Simulation summary

Within Boltzmann equation in r²SCAN, ZnAl2Se4 (space group Fd-3m) is found to have a proportion of κ_L due to wave-like phonon tunnelling at room temperature (Boltzmann equation, r2SCAN) of 5.18 %, a r2SCAN Boltzmann-transport lattice thermal conductivity anisotropy (highest/lowest direction) at room temperature of 1.00, a lattice thermal conductivity along the least conductive direction at room temperature (r2SCAN) of 8.10 W m⁻¹ K⁻¹, an average relative linewidth ⟨Γ/ω⟩ at room temperature from the r2SCAN phonon Boltzmann equation of 1.90 % and an average κ_L at room temperature (BTE, r2SCAN) of 8.15 W m⁻¹ K⁻¹. Within Boltzmann equation in r²SCAN+rVV10, ErGeH (space group Cmcm) is found to have a proportion of κ_L due to wave-like phonon tunnelling at room temperature (Boltzmann equation, r2SCAN) of 0.64 % and an average relative linewidth ⟨Γ/ω⟩ at room temperature from the r2SCAN phonon Boltzmann equation of 1.15 %. ZnAs (space group Pbca) was studied in Boltzmann equation in r²SCAN, where its proportion of κ_L due to wave-like phonon tunnelling at room temperature (Boltzmann equation, r2SCAN) equals 6.25 %, its r2SCAN Boltzmann-transport lattice thermal conductivity anisotropy (highest/lowest direction) at room temperature equals 1.24, its lattice thermal conductivity along the least conductive direction at room temperature (BTE, r2SCAN) equals 2.86 W m⁻¹ K⁻¹, its average relative linewidth ⟨Γ/ω⟩ at room temperature from the r2SCAN phonon Boltzmann equation equals 3.90 %, its average κ_L at room temperature (BTE, r2SCAN) equals 3.29 W m⁻¹ K⁻¹ and its r2SCAN orientationally averaged lattice thermal conductivity κ_lat for 20 nm grains at room temperature equals 1.13 W m⁻¹ K⁻¹. In experiments on it, the thermal conductivity is 2 W/(m K) (295 K, total conductivity measured at 2-400 K). Ca3MgO4 (space group Cmmm) was studied in Boltzmann equation in r²SCAN, where its proportion of κ_L due to wave-like phonon tunnelling at room temperature (Boltzmann equation, r2SCAN) equals 8.00 %, its r2SCAN Boltzmann-transport lattice thermal conductivity anisotropy (highest/lowest direction) at room temperature equals 1.11, its lattice thermal conductivity along the least conductive direction at room temperature (BTE, r2SCAN) equals 6.84 W m⁻¹ K⁻¹, its mean relative phonon linewidth at room temperature (r2SCAN) equals 3.8 % and its directionally averaged lattice contribution to the thermal conductivity at room temperature (DFT, r2SCAN) equals 7.31 W m⁻¹ K⁻¹. Ag2CdGeTe4 (space group I-4) was studied in Boltzmann equation in r²SCAN, where its proportion of κ_L due to wave-like phonon tunnelling at room temperature (Boltzmann equation, r2SCAN) equals 8.02 %, its r2SCAN Boltzmann-transport lattice thermal conductivity anisotropy (highest/lowest direction) at room temperature equals 1.02, its lattice thermal conductivity along the least conductive direction at room temperature (BTE, r2SCAN) equals 1.09 W m⁻¹ K⁻¹, its average relative linewidth ⟨Γ/ω⟩ at room temperature from the r2SCAN phonon Boltzmann equation equals 5.00 %, its average κ_L at room temperature (BTE, r2SCAN) equals 1.10 W m⁻¹ K⁻¹ and its r2SCAN orientationally averaged lattice thermal conductivity κ_lat for 20 nm grains at room temperature equals 0.447 W m⁻¹ K⁻¹. Ca3Ga3N5 (space group P-1) was studied in Boltzmann equation in r²SCAN, where its proportion of κ_L due to wave-like phonon tunnelling at room temperature (Boltzmann equation, r2SCAN) equals 16.53 %, its r2SCAN Boltzmann-transport lattice thermal conductivity anisotropy (highest/lowest direction) at room temperature equals 1.45, its lattice thermal conductivity along the least conductive direction at room temperature (r2SCAN) equals 3.15 W m⁻¹ K⁻¹, its average relative linewidth ⟨Γ/ω⟩ at room temperature from the r2SCAN phonon Boltzmann equation equals 2.52 % and its average κ_L at room temperature (BTE, r2SCAN) equals 3.74 W m⁻¹ K⁻¹. Within Boltzmann equation in r²SCAN, CuAlSi2As4 (space group Pc) is found to have a proportion of κ_L due to wave-like phonon tunnelling at room temperature (Boltzmann equation, r2SCAN) of 0.46 %, a r2SCAN Boltzmann-transport lattice thermal conductivity anisotropy (highest/lowest direction) at room temperature of 1.11, a lattice thermal conductivity along the least conductive direction at room temperature (BTE, r2SCAN) of 23.84 W m⁻¹ K⁻¹, an average relative linewidth ⟨Γ/ω⟩ at room temperature from the r2SCAN phonon Boltzmann equation of 0.52 % and a directionally averaged lattice contribution to the thermal conductivity at room temperature (DFT, r2SCAN) of 25.1 W m⁻¹ K⁻¹. LaY3S6 (space group P21/m) was studied in Boltzmann equation in r²SCAN+rVV10, where its proportion of κ_L due to wave-like phonon tunnelling at room temperature (Boltzmann equation, r2SCAN) equals 5.90 %, its r2SCAN Boltzmann-transport lattice thermal conductivity anisotropy (highest/lowest direction) at room temperature equals 1.80, its lattice thermal conductivity along the least conductive direction at room temperature (BTE, r2SCAN) equals 2.85 W m⁻¹ K⁻¹, its average relative linewidth ⟨Γ/ω⟩ at room temperature from the r2SCAN phonon Boltzmann equation equals 1.40 % and its average κ_L at room temperature (BTE, r2SCAN) equals 3.89 W m⁻¹ K⁻¹. Within Boltzmann equation in r²SCAN, CrWO4 (space group P-1) is found to have a proportion of κ_L due to wave-like phonon tunnelling at room temperature (Boltzmann equation, r2SCAN) of 0.87 % and an average relative linewidth ⟨Γ/ω⟩ at room temperature from the r2SCAN phonon Boltzmann equation of 0.79 %.